Computed values

According to DFT (r2SCAN), Mg16Al12P (magnesium aluminum phosphide) in R3m has an energy above hull of 83 meV/atom, a cohesive energy of 2.55 eV/atom, a states at Fermi level of 0.36 per eV per atom, an unenhanced Sommerfeld coefficient of 24.6 mJ/(mol K²) and a density of 2.18 g/cm³. At the DFT (r2SCAN) level, intermetallic Au3Zn2Ga2 in C2/m shows an energy above hull of 59 meV/atom, a cohesive energy of 2.87 eV/atom, a states at Fermi level of 0.30 per eV per atom, an unenhanced Sommerfeld coefficient of 4.90 mJ/(mol K²), a density of 11.85 g/cm³ and a formation energy with spin-orbit coupling of -0.185 eV/atom. At the DFT (r2SCAN) level, Zr3Fe3NiGe2 (zirconium iron nickel germanide) in P-62m shows an energy above hull of 88 meV/atom, a cohesive energy of 5.31 eV/atom, a states at Fermi level of 0.52 per eV per atom, an unenhanced Sommerfeld coefficient of 11.07 mJ/(mol K²) and a density of 7.43 g/cm³. According to DFT (r2SCAN), intermetallic ScZrRhZn in F-43m has an energy above hull of 91 meV/atom, a cohesive energy of 4.76 eV/atom, a states at Fermi level of 0.64 per eV per atom, an unenhanced Sommerfeld coefficient of 6.00 mJ/(mol K²) and a density of 7.10 g/cm³. According to DFT (r2SCAN), intermetallic TiAgAl2 in P4/mmm has an energy above hull of 89 meV/atom, a cohesive energy of 3.95 eV/atom, a states at Fermi level of 0.54 per eV per atom, an unenhanced Sommerfeld coefficient of 5.12 mJ/(mol K²) and a density of 5.41 g/cm³. At the DFT (r2SCAN) level, intermetallic MgCu2 in Fd-3m shows an energy above hull of 0.0 meV/atom, a cohesive energy of 3.29 eV/atom, a states at Fermi level of 0.39 per eV per atom, an unenhanced Sommerfeld coefficient of 2.79 mJ/(mol K²) and a density of 5.97 g/cm³. Measurements on MgCu2 (Fd-3m) find a Sommerfeld coefficient of 3.12 mJ/(mol K²) (from the heat capacity) and a density of 5.76 g/cm³ (single crystal, 298 K). According to DFT (r2SCAN), YSc2GaN in P4/mmm has an energy above hull of 39 meV/atom, a cohesive energy of 5.17 eV/atom, a states at Fermi level of 0.44 per eV per atom, an unenhanced Sommerfeld coefficient of 5.20 mJ/(mol K²) and a density of 4.78 g/cm³. According to DFT (r2SCAN), intermetallic V4Fe5Zn in P4/mmm has an energy above hull of 89 meV/atom, a cohesive energy of 4.38 eV/atom, a states at Fermi level of 0.84 per eV per atom, an unenhanced Sommerfeld coefficient of 19.8 mJ/(mol K²) and a density of 7.25 g/cm³. According to DFT (r2SCAN), intermetallic Nb2Cr in I4/mmm has an energy above hull of 141 meV/atom, a cohesive energy of 5.31 eV/atom, a states at Fermi level of 0.94 per eV per atom, an unenhanced Sommerfeld coefficient of 6.66 mJ/(mol K²) and a density of 8.28 g/cm³. At the DFT (r2SCAN) level, intermetallic V6Ga5 in P63/mmc shows an energy above hull of 32 meV/atom, a cohesive energy of 4.10 eV/atom, a states at Fermi level of 0.52 per eV per atom, an unenhanced Sommerfeld coefficient of 13.6 mJ/(mol K²) and a density of 6.89 g/cm³. At the DFT (r2SCAN) level, intermetallic Rh3PdSn2 in Pmc21 shows an energy above hull of 0.0 meV/atom, a cohesive energy of 4.91 eV/atom, a states at Fermi level of 0.50 per eV per atom, an unenhanced Sommerfeld coefficient of 7.02 mJ/(mol K²), a density of 11.31 g/cm³ and a formation energy with spin-orbit coupling of -0.414 eV/atom. At the DFT (r2SCAN) level, intermetallic Pd14ZnAl in P4/mmm shows an energy above hull of 10 meV/atom, a cohesive energy of 4.16 eV/atom, a states at Fermi level of 1.12 per eV per atom, an unenhanced Sommerfeld coefficient of 42.4 mJ/(mol K²) and a density of 11.17 g/cm³.